Computed values

Compound  Space group  System  Theory  Result  experimental value
fluorite CaF$_{2}$  -  -  GGA-PBEsol  minimum optical phonon frequency ω$_{min}$ at the Γ point (imaginary modes negative) 254.0 1/cm; mean κ$_{lat}$ (T = 300 K) 9.562 W/m-K; average κ$_{L}$ at room temperature (isotopically pure) 9.609 W/m-K  thermal conductivity = 9.71 W/(m K) (cubic, single crystal, 309 K)
TiNI  R$\bar{3}$m  -  r2SCAN+D4  crystal density 5.61 g/cm3; energy relative to competing phases 121 meV atom⁻¹; total DOS at the Fermi energy 0.18 per eV per atom  -
Pt$_{4}$Rh$_{2}$GeSi  Cm  -  r²SCAN  crystal density 15.50 g/cm3; energy relative to competing phases 20 meV atom⁻¹; energy of cohesion 5.72 eV/atom; total DOS at the Fermi energy 0.79 per eV per atom  -
WS$_{2}$:Nb (N_Nb = 10^20.67 cm⁻³, T$_{growth}$ = 1100 °C, anion share = 0.9)  -  -  HSE06 with charged-cell correction  acceptor ionization energy 0.177 eV  -
TlF  P$\bar{4}$3m  -  rev-vdW-DF2  crystal density 8.41 g/cm3  TlF (Pbcm): density = 8.23 g/cm³ (277 K)
RaBa3Ta2O9  P-3c1  -  HSE  theoretical minimum direct band gap 5.05 eV  -
rutile GeO$_{2}$  -  -  r²SCAN  theoretical smallest valence-to-conduction band gap at the same k-point 2.339 eV  band gap = 4.68 eV (rutile, 10 K, optical absorption)
TaTlOI$_{4}$  C2  -  derived from perturbation theory for the dielectric response (r2SCAN)  highest principal index of refraction 2.87; maximum principal value of the tantalum Born effective charge tensor 8.44 e  -
FeSbO3  R3m  -  r2SCAN+U  crystal density 5.68 g/cm3; energy relative to competing phases 77 meV atom⁻¹  -
ordered Si$_{0.5}$Ge$_{0.25}$Sn$_{0.25}$  Pmm2  +2.25% biaxial strain in the (001) plane  PET-OMAD-S (machine-learned potential)  minimum optical phonon frequency ω$_{min}$ at the Γ point (imaginary modes negative) 74.47 1/cm  -
Au$_{2}$Ba  P6/mmm  -  GGA-PBEsol  intrinsic resistivity at 300 K 18.9 μΩ-cm  -
SnSe, doped with 10^18.85 cm⁻³ Na, grown at 440 °C with anion share 1  -  -  VASP (PBEsol with hybrid band edges)  log10 of the hole concentration in cm⁻³ 18.99; log₁₀ of the charge carried by compensating defects in e per cm³ 13.4; supersaturation (μ − μ$_{sat}$) -0.297 eV  -
ScGaN2  P3m1  on the lattice of ScInN2  optB88-vdW  theoretical bandgap 1.23 eV  -
Ba2BiInO6  Fm-3m  -  r²SCAN  crystal density 7.61 g/cm3; energy of cohesion 4.72 eV/atom  -
Ru$_{2}$SrSi$_{2}$  I4/mmm  -  GGA-PBE  crystal density 6.22 g/cm3; energy relative to competing phases -155 meV atom⁻¹; energy of cohesion 5.51 eV/atom; total DOS at the Fermi energy 0.39 per eV per atom  -
tetragonal double perovskite IrCoSr$_{2}$O$_{6}$  -  -  r²SCAN  largest local moment 2.80 μ_B; net magnetization 0.58 T; magnitude of the spin polarisation of the Fermi-level density of states 100 %  -
AlPd$_{2}$Eu  Cmcm  -  r²SCAN  crystal density 8.10 g/cm3; energy of cohesion 4.26 eV/atom; total DOS at the Fermi energy 0.59 per eV per atom  -
Ti$_{2}$Ni$_{7}$O$_{11}$  P$\bar{1}$  -  r2SCAN+U  crystal density 5.73 g/cm3; energy relative to competing phases 50 meV atom⁻¹  -
orthorhombic ZnGeN2  Pna21  -  r²SCAN  polar well depth 303.0 meV atom⁻¹; ferroelectric switching barrier 303.0 meV atom⁻¹  -
IrRh$_{3}$YLi  R3m  -  r²SCAN  crystal density 9.95 g/cm3; energy relative to competing phases 29 meV atom⁻¹; energy of cohesion 5.31 eV/atom; total DOS at the Fermi energy 0.79 per eV per atom  -
1T-SnSe$_{2}$  -  two-dimensional crystal, 1 layer  DFT-LDA  cleavage energy 0.22 J/m2  -
epsilon-V$_{2}$LiO$_{5}$  -  -  HSEsol  magnetic moment 0.12 μB/atom  -
w-BN  P63mc  -  AM05  m$_{e}$* 0.41 mₑ  -
Li$_{2}$Te$_{2}$O$_{5}$  P2$_{1}$/c  -  HSE  theoretical minimum direct band gap 4.45 eV  -